{"formula": "Rb2Ag2ThS4", "sg": "C2/m", "xc": "r2SCAN+rVV10 shifted to the HSE06 gap", "n∞": 2.29, "electronic dielectric constant": 5.23, "refractive index n (λ = 589 nm)": 2.42, "static electronic birefringence": 0.136, "589 nm birefringence": 0.183, "direct absorption edge (α = 1 μm⁻¹) [eV]": 2.88}
{"formula": "CsRbGeI₄", "sg": "I4mm", "xc": "r2SCAN+rVV10 shifted to the HSE06 gap", "n∞": 2.47, "electronic dielectric constant": 6.10, "refractive index n (λ = 589 nm)": 2.75, "static electronic birefringence": 0.501, "589 nm birefringence": 0.709, "direct absorption edge (α = 1 μm⁻¹) [eV]": 1.31}
{"formula": "Cs2CeCl6", "sg": "Fm-3m", "xc": "r2SCAN+rVV10 shifted to the HSE06 gap", "n∞": 1.78, "electronic dielectric constant": 3.17, "refractive index n (λ = 589 nm)": 1.83, "Abbe no.": 18, "direct absorption edge (α = 1 μm⁻¹) [eV]": 3.54, "theoretical onset–gap separation (E_onset − E_gap) [eV]": 0.19}
{"formula": "Sr₃GeO₅", "sg": "P4/ncc", "xc": "r2SCAN shifted to the HSE06 gap", "n∞": 1.79, "electronic dielectric constant": 3.19, "refractive index n (λ = 589 nm)": 1.81, "static electronic birefringence": 0.018, "589 nm birefringence": 0.019, "Abbe no.": 45}
{"formula": "C₁₁H₁₀CdN₂O₅", "sg": "P1̄", "xc": "r2SCAN+rVV10 shifted to the HSE06 gap", "n∞": 1.76, "electronic dielectric constant": 3.09, "refractive index n (λ = 589 nm)": 1.80, "static electronic birefringence": 0.351, "589 nm birefringence": 0.391, "Abbe no.": 25}
{"formula": "O3-type potassium chromite", "xc": "r2SCAN+U shifted to the HSE06 gap", "n∞": 1.97, "electronic dielectric constant": 3.87, "refractive index n (λ = 589 nm)": 2.01, "static electronic birefringence": 0.123, "589 nm birefringence": 0.139, "Abbe no.": 32}
{"formula": "MgNiO2", "sg": "R-3m", "xc": "r2SCAN+U shifted to the HSE06 gap", "n∞": 1.89, "electronic dielectric constant": 3.57, "refractive index n (λ = 589 nm)": 1.92, "static electronic birefringence": 0.006, "589 nm birefringence": 0.009, "Abbe no.": 41}
{"formula": "K₂Ge(OH)₆", "sg": "R3̄", "xc": "r2SCAN shifted to the HSE06 gap", "n∞": 1.58, "electronic dielectric constant": 2.51, "refractive index n (λ = 589 nm)": 1.60, "static electronic birefringence": 0.008, "589 nm birefringence": 0.008, "Abbe no.": 70}
{"formula": "Sr₂MnZrSe₅", "sg": "Cmc2₁", "xc": "r2SCAN+rVV10 shifted to the HSE06 gap", "n∞": 2.70, "electronic dielectric constant": 7.32, "refractive index n (λ = 589 nm)": 3.25, "static electronic birefringence": 0.153, "589 nm birefringence": 0.389, "direct absorption edge (α = 1 μm⁻¹) [eV]": 1.56}
{"formula": "Y₂CoPdO₆", "sg": "P2₁/c", "xc": "r2SCAN+U shifted to the HSE06 gap", "n∞": 2.59, "electronic dielectric constant": 6.69, "refractive index n (λ = 589 nm)": 2.97, "static electronic birefringence": 0.078, "589 nm birefringence": 0.145, "direct absorption edge (α = 1 μm⁻¹) [eV]": 2.60}
{"formula": "SnAs₂Se₄", "sg": "Cmcm", "xc": "r2SCAN shifted to the HSE06 gap", "n∞": 5.44, "electronic dielectric constant": 29.6, "refractive index n (λ = 589 nm)": 4.84, "static electronic birefringence": 1.752, "589 nm birefringence": 0.867, "direct absorption edge (α = 1 μm⁻¹) [eV]": 0.72}
{"formula": "Ba₃Mg₂Bi₄", "sg": "C2/m", "xc": "r2SCAN+rVV10 shifted to the HSE06 gap", "n∞": 5.33, "electronic dielectric constant": 28.4, "refractive index n (λ = 589 nm)": 3.61, "static electronic birefringence": 2.025, "589 nm birefringence": 0.647, "direct absorption edge (α = 1 μm⁻¹) [eV]": 0.34}
{"formula": "Fe7Sb10O18Br8", "sg": "P-1", "xc": "r2SCAN+U+rVV10 shifted to the HSE06 gap", "n∞": 2.14, "electronic dielectric constant": 4.58, "refractive index n (λ = 589 nm)": 2.23, "static electronic birefringence": 0.108, "589 nm birefringence": 0.137, "direct absorption edge (α = 1 μm⁻¹) [eV]": 3.37}
{"formula": "magnesium tungstate", "sg": "Pbcn", "experimental value": "MgWO4 (P2/c): refractive index 2.2027 (at 633 nm, greatest principal value, prism coupler)", "xc": "r2SCAN shifted to the HSE06 gap", "n∞": 2.11, "electronic dielectric constant": 4.45, "refractive index n (λ = 589 nm)": 2.17, "static electronic birefringence": 0.152, "589 nm birefringence": 0.165, "Abbe no.": 26}
{"formula": "half-Heusler LiAlSi", "xc": "r2SCAN shifted to the HSE06 gap", "n∞": 3.56, "electronic dielectric constant": 12.7, "refractive index n (λ = 589 nm)": 4.34, "direct absorption edge (α = 1 μm⁻¹) [eV]": 2.29, "theoretical onset–gap separation (E_onset − E_gap) [eV]": 1.81, "direct absorption edge (α = 10 μm⁻¹) [eV]": 2.51}
{"formula": "inverse perovskite strontium lithium hydride", "sg": "Pm3̄m", "xc": "r2SCAN shifted to the HSE06 gap", "n∞": 2.00, "electronic dielectric constant": 4.02, "refractive index n (λ = 589 nm)": 2.08, "Abbe no.": 18, "direct absorption edge (α = 1 μm⁻¹) [eV]": 3.96, "theoretical onset–gap separation (E_onset − E_gap) [eV]": 1.19}